Calculated properties

At the r²SCAN level, rhombohedral Fe$_{7}$Th$_{2}$ in R-3m shows an energy above hull (E$_{hull}$) of 35 meV/atom, an energy of cohesion of 4.91 eV/atom, a DOS at E$_{F}$ of 0.76 per eV per atom, a bare linear specific-heat coefficient γ$_{b}$ of 16.20 mJ/(mol K²), a mass density of 9.86 g/cc and an E$_{form}$ (SOC) of 0.018 eV/atom.
According to r²SCAN+U, Mn$_{3}$OF$_{5}$ in Cmmm has an energy above hull (E$_{hull}$) of 27 meV/atom, a DOS at E$_{F}$ of 0.06 per eV per atom, a bare linear specific-heat coefficient γ$_{b}$ of 1.17 mJ/(mol K²) and a mass density of 4.11 g/cc.
At the r²SCAN level, Pt$_{2}$Ni$_{3}$Fe$_{2}$ in C2/m shows an energy above hull (E$_{hull}$) of 76 meV/atom, an energy of cohesion of 5.13 eV/atom, a DOS at E$_{F}$ of 0.89 per eV per atom, a bare linear specific-heat coefficient γ$_{b}$ of 14.63 mJ/(mol K²), a mass density of 12.87 g/cc and an E$_{form}$ (SOC) of -0.176 eV/atom.
At the r²SCAN level, Au$_{3}$Pd$_{3}$Mn$_{2}$ in Immm shows an energy above hull (E$_{hull}$) of 98 meV/atom, an energy of cohesion of 3.93 eV/atom, a DOS at E$_{F}$ of 0.25 per eV per atom, a bare linear specific-heat coefficient γ$_{b}$ of 4.64 mJ/(mol K²), a mass density of 13.24 g/cc and an E$_{form}$ (SOC) of -0.305 eV/atom.
According to r²SCAN, RhAuAl2 in Amm2 has an energy above hull (E$_{hull}$) of 84 meV/atom, an energy of cohesion of 4.72 eV/atom, a DOS at E$_{F}$ of 0.35 per eV per atom, a bare linear specific-heat coefficient γ$_{b}$ of 3.28 mJ/(mol K²), a mass density of 9.59 g/cc and an E$_{form}$ (SOC) of -0.713 eV/atom.
At the r²SCAN level, Sn$_{6}$Au$_{2}$Pt in P-31m shows an energy above hull (E$_{hull}$) of 56 meV/atom, an energy of cohesion of 3.72 eV/atom, a DOS at E$_{F}$ of 0.39 per eV per atom, a bare linear specific-heat coefficient γ$_{b}$ of 8.19 mJ/(mol K²), a mass density of 9.51 g/cc and an E$_{form}$ (SOC) of -0.162 eV/atom.
At the r²SCAN level, Pt$_{2}$Mg$_{2}$Ge in C2/c shows an energy above hull (E$_{hull}$) of 9 meV/atom, an energy of cohesion of 4.48 eV/atom, a DOS at E$_{F}$ of 0.36 per eV per atom, a bare linear specific-heat coefficient γ$_{b}$ of 4.25 mJ/(mol K²), a mass density of 9.73 g/cc and an E$_{form}$ (SOC) of -0.722 eV/atom.
Measurements on Rb (Im-3m) find a Sommerfeld coefficient of 2.43 mJ/(mol K²) (roughly, from the heat capacity). Measurements on Rb (bc cubic, Im-3m) find a density of 1.53 g/cm³ (293 K). Measurements on Rb (bcc, Im-3m) find a cohesive energy of 80.9 kJ/mol. At the r²SCAN level, Rb in Fddd shows an energy above hull (E$_{hull}$) of 61 meV/atom, an energy of cohesion of 0.69 eV/atom, a DOS at E$_{F}$ of 0.89 per eV per atom, a bare linear specific-heat coefficient γ$_{b}$ of 2.10 mJ/(mol K²) and a mass density of 1.46 g/cc.
According to r²SCAN, Ga$_{4}$Ba$_{7}$Ge$_{9}$ in Fmm2 has an energy above hull (E$_{hull}$) of 2 meV/atom, an energy of cohesion of 3.68 eV/atom, a DOS at E$_{F}$ of 0.37 per eV per atom, a bare linear specific-heat coefficient γ$_{b}$ of 17.6 mJ/(mol K²) and a mass density of 5.47 g/cc.
At the r²SCAN level, RuZrBa$_{2}$O$_{6}$ in Fm-3m shows an energy above hull (E$_{hull}$) of 0.0 meV/atom, an energy of cohesion of 6.14 eV/atom, a DOS at E$_{F}$ of 0.25 per eV per atom, a bare linear specific-heat coefficient γ$_{b}$ of 6.0 mJ/(mol K²) and a mass density of 6.79 g/cc.
According to r²SCAN, AlAg$_{2}$Ba in R-3m has an energy above hull (E$_{hull}$) of 43 meV/atom, an energy of cohesion of 3.10 eV/atom, a DOS at E$_{F}$ of 0.50 per eV per atom, a bare linear specific-heat coefficient γ$_{b}$ of 4.72 mJ/(mol K²) and a mass density of 5.87 g/cc.
At the r²SCAN level, Ni$_{3}$YSi$_{2}$ in P6$_{3}$/mmc shows an energy above hull (E$_{hull}$) of 34 meV/atom, an energy of cohesion of 5.31 eV/atom, a DOS at E$_{F}$ of 0.58 per eV per atom, a bare linear specific-heat coefficient γ$_{b}$ of 8.16 mJ/(mol K²) and a mass density of 6.26 g/cc.
According to r²SCAN, LaSc5In4 in P4/mmm has an energy above hull (E$_{hull}$) of 111 meV/atom, an energy of cohesion of 3.78 eV/atom, a DOS at E$_{F}$ of 0.48 per eV per atom, a bare linear specific-heat coefficient γ$_{b}$ of 11.3 mJ/(mol K²) and a mass density of 5.73 g/cc.
At the r²SCAN level, RhRuNi in Imm2 shows an energy above hull (E$_{hull}$) of 64 meV/atom, an energy of cohesion of 5.41 eV/atom, a DOS at E$_{F}$ of 0.99 per eV per atom, a bare linear specific-heat coefficient γ$_{b}$ of 7.02 mJ/(mol K²) and a mass density of 11.53 g/cc.
At the r²SCAN level, IrNi$_{2}$YB in P4/mmm shows an energy above hull (E$_{hull}$) of 95 meV/atom, an energy of cohesion of 5.87 eV/atom, a DOS at E$_{F}$ of 0.32 per eV per atom, a bare linear specific-heat coefficient γ$_{b}$ of 3.70 mJ/(mol K²), a mass density of 10.02 g/cc and an E$_{form}$ (SOC) of -0.515 eV/atom.
According to r²SCAN, ScIrGe in P-62m has an energy above hull (E$_{hull}$) of 6 meV/atom, an energy of cohesion of 6.04 eV/atom, a DOS at E$_{F}$ of 0.28 per eV per atom, a bare linear specific-heat coefficient γ$_{b}$ of 1.98 mJ/(mol K²), a mass density of 10.46 g/cc and an E$_{form}$ (SOC) of -1.018 eV/atom.